Computed values

monoclinic In2Ni4Y2Ca (space group C2/m) by r2SCAN meta-GGA -> reflectance at a wavelength of 450 nm 52 %, reflectance at a wavelength of 550 nm 52 %, reflectance at a wavelength of 633 nm 54 %, reflectance at a wavelength of 650 nm 55 %
monoclinic Ge3AsP2 (space group C2/m) by r²SCAN+rVV10 -> B0 34 GPa
monoclinic Ga6Sr5O14 (space group P21/c), gallium monovacancy (V_Ga), 4e Wyckoff site, (x, y, z) = (0.39, 0.06, 0.21) by r²SCAN with HSE06 band edges (remark: further charges may be stable) -> ZPL (h⁺ capture at q = -3) 2.40 eV, relaxation energy for hole capture in charge state -3 0.91 eV, free-to-bound emission peak (radiative hole capture, initial q = -3) 1.49 eV
ZrHf2S (space group Cmcm) by r2SCAN meta-GGA -> cell volume per atom 19.0 Å^3/atom
B2PAs (space group R3m), -1.2% biaxial strain in the (10-10) plane by DFT (PBEsol) -> static dielectric constant 9.7
ZnGaON (space group Pmc21), at 600 K by r2SCAN meta-GGA -> wavenumber below which vibrational modes carry 50% of the heat current 65 1/cm, wavenumber below which vibrational modes carry 90% of the heat current 179 1/cm
tetragonal IrMnTi4 (space group P4/mmm) by r2SCAN meta-GGA -> density of states at the Fermi level with spin-orbit coupling 0.97 per eV per atom, cohesive energy with SOC 5.08 eV/atom
orthorhombic RuHoB2 (space group Pnma) by r2SCAN meta-GGA -> avg. Bader charge (Ho) 1.57 e, avg. Bader charge (Ru) -0.38 e, avg. Bader charge (B) -0.60 e
alpha-quartz GeO2, hafnium-silicon pair (Hf_Ge–Si_Ge) by HSE06 hybrid DFT -> Eb ((Hf_Ge–Si_Ge)^+ from Hf_Ge^+ + Si_Ge^0, isolated defects minus complex) 0.03 eV, Eb ((Hf_Ge–Si_Ge)^0 from Hf_Ge^0 + Si_Ge^0, isolated defects minus complex) 0.08 eV
Na3YCl6 (space group R-3) by HSE06 hybrid DFT -> cell volume per atom 27.0 Å^3/atom [lab value: Na3YCl6 (P21/c): volume = 25.23 Å³/atom (293 K, diffraction)]
hexagonal OsO2F4 (space group P61), (0001) plane strained biaxially by +0.5% by r²SCAN+rVV10+SOC -> cell volume per atom 13.0 Å^3/atom
yttrium aluminum garnet (Al5Y3O12), molybdenum at the aluminum position (Mo_Al), 16a position with (x, y, z) = (0, 0, 0) by r²SCAN with HSE06 band edges (remark: further charges may be stable) -> (3+/2+) level relative to the valence band maximum 1.81 eV, (3+/2+) level's depth below the conduction band minimum 4.44 eV, (2+/+) level relative to the valence band maximum 2.68 eV, (2+/+) level's depth below the conduction band minimum 3.57 eV, (+/0) level relative to the valence band maximum 3.64 eV, (+/0) level's depth below the conduction band minimum 2.62 eV
a-Si0.75Al0.25O1.25N0.42 by a learned potential -> ρ_mass 2.589 g cm⁻³, atomic number density 77.520 atoms/nm³, cation coordination number (average) 4.031
cubic ZrIr3 (100)/orthorhombic PbZrO3 (100) interface by r²SCAN+rVV10 with HSE06 band edges (remark: this method failed a lab check: a barrier's change between two metals on one substrate) -> n-type barrier height 1.54 eV, p-type barrier height 2.00 eV
tetragonal PdBe3Te4 (space group P-4m2), temperature: 300 by r²SCAN+rVV10 -> lattice contribution to the thermal conductivity at 300 K, maximized over direction (Boltzmann equation, r2SCAN functional) 27.05 W/(m K), κL (avg., isotopically pure, 300 K, r2SCAN-BTE) 23.50 W/(m K), r2SCAN BTE 4ph share of heat-carrying phonon scattering at T = 300 K 6.8 %, r2SCAN BTE mean free path Λ50 at 50% thermal conductivity accumulation at 300 K 75.3 nm, lattice thermal conductivity along the a axis at 300 K from the Boltzmann transport equation with r2SCAN 27.05 W/(m K), κph(300 K) parallel to b from the Peierls–Boltzmann equation at the r²SCAN level 27.05 W/(m K)
monoclinic AuPdMg (space group Cm) by r2SCAN meta-GGA (remark: metallic, and in good metals electrons carry most of the heat) -> Pugh's ratio B/G 2.58, P-wave velocity VP 4.12 km/s, vt 2.08 km/s, average elastic wave velocity vm 2.33 km/s, Debye temperature (ΘD) 274 K, minimum lattice thermal conductivity 0.72 W/(m K)